DFT results

In4P3As (P-43m) / MS2 / mean atomic volume 26.4 A^3/atom
orthorhombic ordered U2Zr0.5Ti0.5 (Pmmm) / GGA-PBE / mean atomic volume 19.7 A^3/atom
ErOsSi (P-62m) / r²SCAN / mean atomic volume 17.0 A^3/atom
tetragonal Mo2B (I4/m), NM calculation / GGA-PBE / mean atomic volume 12.3 A^3/atom; vs experiment: Mo2B (I4/mcm): volume 12.15 Å³/atom (diffraction)
tetragonal AgK4Cl5 (I4) / r2SCAN+rVV10 / mean atomic volume 28.1 A^3/atom
cubic TiSb (P213) / GGA-PBEsol / mean atomic volume 19.1 A^3/atom; vs experiment: TiSb (P63/mmc): volume 22.91 Å³/atom (diffraction)
α-Al / r2SCAN+D4 / mean atomic volume 15.7 A^3/atom; vs experiment: volume 16.41 Å³/atom (diffraction)
trigonal Nb2C (P-3m1) / PBE+rVV10L / mean atomic volume 14.0 A^3/atom